We ran r²SCAN on SnIn₂ZnP₄ (space group I4̄2m, no. 121) (remark: signs depend on the cell's orientation) and found that its Pockels coefficient r63 is -2.48 pm/V and its Pockels coefficient r41 is -2.47 pm/V.
When EuNaFr₂Br₆ (space group Fm3̄m, no. 225) is calculated with r2SCAN+rVV10, the 5d-projected electron count per Eu site in the occupied bands is 1.8, the 4f-projected electron count per Eu site in the occupied bands is 6.3, the occupied Eu 4f band center relative to the valence band maximum is -1.02 eV, the 4p-projected electron count per Br site in the occupied bands is 5.5 and the occupied Br 4p band center relative to the valence band maximum is -1.02 eV.
We ran r2SCAN+rVV10 on the Pnma IrSi(010)/P4̄m2 AlInP₂(100) [zincblende (110)] interface and found that its minimum distance across the interface d_min is 2.28 angstrom and its interface dipole Δ is 0.13 eV.
When Ga2AlB3N2P4 (space group Cm) (+1.5% biaxial strain in the (001) plane, other dimensions held) is calculated with PET-OMAD-S (machine-learned potential), the strain-induced change in total energy is 5.700 meV per atom and the average in-plane normal stress (+ tensile, − compressive) is 4.569 GPa.
We ran r²SCAN on ZnIr₂Zr₃ (space group Pmma, no. 51) and found that its volume per atom is 18.1 Å³/atom.
We ran HSE06 on a random alloy of Ba0.233Sr0.767S3 (space group P-421m) and found that its energy of the lowest conduction band near the k-point (0, 0, 0.13) above the valence-band top is 2.58 eV.
When SnCdTl₂Se₄ (space group I4̄2m, no. 121) is calculated with PBEsol, the ΔEf is -0.42 eV per atom.
We ran HSE12s on a (112̄0)-oriented IrCuS₂ surface (space group R3̄m, no. 166) (slab thickness = 14.3 Å) and found that its computed minimum vertical band gap is 1.310 eV.
We ran HSE06+D3 on LaCsP₄O₁₂ (space group P2₁, no. 4) and found that its ΔEf is -2.62 eV per atom.
We ran r²SCAN on InZn₂PdSc₄ (space group R3̄m, no. 166) and found that its distance between the nearest scandium and palladium atoms is 2.76 angstrom, its distance between the nearest scandium and zinc atoms is 2.86 angstrom and its distance between the nearest scandium and indium atoms is 2.99 angstrom.
We ran r²SCAN on CdAuAgMgCa (space group C222₁, no. 20) (cell parameters taken from CaMgAgAuZn) and found that its lowest zone-centre optic mode frequency (negative when imaginary) is 19.68 cm^-1.
We ran r2SCAN+U on Ni₂Ra₂RbF₉ (space group R3m, no. 160) and found that its m*_DOS (electrons) is 13 m₀, its CB effective density of states at 300 K is 1.2e+21 cm^-3, its energy of the next same-spin conduction band above the lowest conduction band is 0.05 eV, its E_CBM(opposite spin) − E_CBM is 0.03 eV, its hole density-of-states effective mass is 33 m₀ and its hole effective density of states (Nv) at 300 K is 4.8e+21 cm^-3.
We ran r²SCAN on AuPtTi₆ (space group Pm3̄, no. 200) and found that its dNN(Ti–Ti) is 2.47 angstrom, its distance between the nearest titanium and platinum atoms is 2.82 angstrom and its distance between the nearest titanium and gold atoms is 2.84 angstrom.
When SrFe2S4 (space group I4/m) is calculated with TASK, the highest spin moment of any atom is 3.625 μB.
We ran HSE06 on B on Si's site next to Hf on Si's site in β-Si3N4 (space group P63/m) (remark: some electrons of B_Si–Hf_Si(-2) may be the host's own) and found that its binding energy (positive = bound) for B_Si (q = -1) + Hf_Si (q = -1) → (B_Si-Hf_Si) (q = -2) is -0.05 eV.
When Pt₂IrSc₅ (space group Pbam, no. 55) is calculated with r²SCAN, the wavelength of the reflectance dip is 440 nm and the R at the reflectance dip is 40 %.
When Rb2Ti2O5 (space group C2/m) is calculated with r²SCAN, the ⟨q_Bader⟩(Rb) is 0.86 e, the ⟨q_Bader⟩(Ti) is 2.24 e and the ⟨q_Bader⟩(O) is -1.24 e.
We ran B1WC on ZrOHI (space group R3̄m, no. 166) and found that its computed minimum vertical band gap is 3.235 eV.
When AlLa₂Si (space group Amm2, no. 38) is calculated with PBEsol, the lowest zone-centre optic mode frequency (negative when imaginary) is 89.12 cm^-1.
We ran r2SCAN with HSE06 band edges on Ni on Zn's site in BeZnSi2P4 (space group I-4) and found that its zero-phonon line for hole capture in charge state -1 is 1.19 eV, its relaxation energy for hole capture in charge state -1 is 0.13 eV, its average vibrational quantum for hole capture by a center of charge -1 is 39 meV, its lower bound on the Huang–Rhys factor S for hole capture in charge state -1 is 3.2, its classical activation barrier to radiationless hole capture at a centre of charge -1 is 2.27 eV and its photoluminescence peak energy for radiative recombination of a valence-band hole with the defect in charge state -1 is 1.07 eV.
When Ga₆Fe₆Mn (space group Immm, no. 71) is calculated with r2SCAN + SOC, the net spin magnetization is 1.11 T.
When CaCN2 (R-3m) is measured, the volume is 14.54 Å³/atom (diffraction). When CaCN2 (space group R-3m) is calculated with r²SCAN, the volume per atom is 14.5 Å³/atom.
We ran PBEsol on KAgH2 (space group C2/m) and found that its density is 3.295 g cm⁻³, its average nearest-neighbour interatomic distance is 2.113 angstrom, its lattice parameter a is 11.32 angstrom, its b-axis length is 5.214 angstrom, its c-axis length is 5.726 angstrom and its cell angle beta (conventional cell) is 117.3 °.
When the Fddd TiGe₂(111)/R3̄m CuGaO₂(011̄2) interface is calculated with r2SCAN+rVV10 (remark: this method failed a lab check: work of separation), the work of separation W_sep is 0.62 J/m2.
We ran r²SCAN on InTi₂N MAX phase and found that its ΔEf is -1.22 eV per atom.
When HoDy₂K₃S₆ (space group C2/m, no. 12) is calculated with r2SCAN+rVV10, the ΔEf is -2.21 eV per atom.
We ran r²SCAN on ScCu4Ga (space group F-43m) and found that its 3d-projected electron count per Sc site in the occupied bands is 1.9, its barycentre of the filled part of the Sc 3d band referenced to the Fermi energy is -2.66 eV, its 3d-projected electron count per Cu site in the occupied bands is 9.7, its barycentre of the filled part of the Cu 3d band referenced to the Fermi energy is -3.32 eV, its 4s-projected electron count per Ga site in the occupied bands is 1.3 and its barycentre of the filled part of the Ga 4s band referenced to the Fermi energy is -6.75 eV.
We ran HSE06 + SOC on electrons in Bi2AsS2 (space group C2/m) and found that its thermopower S with 1e+18 carriers/cm³ at 600 K is -28 μV/K, its thermopower S with 1e+19 carriers/cm³ at 600 K is -149 μV/K, its thermopower S with 1e+20 carriers/cm³ at 600 K is -146 μV/K and its thermopower S with 1e+21 carriers/cm³ at 600 K is -52 μV/K.
We ran r²SCAN on Sr2Cu4AgAs3 (space group P-4m2) and found that its wavelength of the reflectance dip is 520 nm and its R at the reflectance dip is 35 %.
We ran r²SCAN on InAg₂Ce Heusler compound and found that its absorption cross section per unit volume of a small sphere in water from 400 to 700 nm is 20 μm²/μm³ and its absorption cross section per unit volume of a small sphere in water from 700 to 1350 nm is 6.0 μm²/μm³.
When Cr₄Cs₂O₁₃ (space group P2₁/c, no. 14) is calculated with r²SCAN, the distance between the nearest chromium and oxygen atoms is 1.57 angstrom and the distance between the nearest cesium and oxygen atoms is 3.07 angstrom.
When the Pnnm RuP₂(010)/Fd3̄m Si(111) interface, coincidence cell 2 is calculated with r2SCAN+rVV10, the work of separation W_sep is 2.27 J/m2, the minimum distance across the interface d_min is 2.29 angstrom and the interface dipole Δ is 0.189 eV.